First-principles data

| Formula | Symmetry | System | Method | Mean linear thermal expansion coefficient at 300 K [10⁻⁶/K] | Mean Grüneisen parameter at 300 K | Heat capacity at constant pressure at 300 K [J/(mol K)] | Entropy at 298.15 K [J/(mol K)] | experimental value |
|---|---|---|---|---|---|---|---|---|
| zinc blende boron monoarsenide (BAs) | - | - | PET-OMAD-S (machine-learned potential) | 3.970 | 0.755 | 34.80 | 32.98 | linear thermal expansion coefficient = 3.85 10⁻⁶/K (zinc blende, 298 K, temperature-dependent X-ray diffraction), Grüneisen parameter = 0.82 (295 K, from measured expansion), heat capacity = 32.382 J/(mol K) (298.15 K), standard entropy = 31.5 J/(mol K) (298 K) |
| ordered PdAl$_{0.5}$In$_{1.5}$ | Pn$\bar{3}$m | - | PET-OMAD-S (machine-learned potential) | 14.35 | 2.029 | 73.95 | 118.35 | - |
| Ti$_2$NbIr$_9$ | P$\bar{3}$m1 | - | r2SCAN meta-GGA | 6.434 | 2.311 | 291.7 | 396.4 | - |
| iron monosilicide (FeSi) | Pm$\bar{3}$m | at 6 GPa | DFT (PBEsol) | 7.996 | 1.999 | 42.12 | 36.96 | FeSi (P213) at ambient pressure: linear thermal expansion coefficient = 13 10⁻⁶/K (298 K), heat capacity = 49.8 J/(mol K) (298 K), standard entropy = 11 cal/(mol K) (298 K) |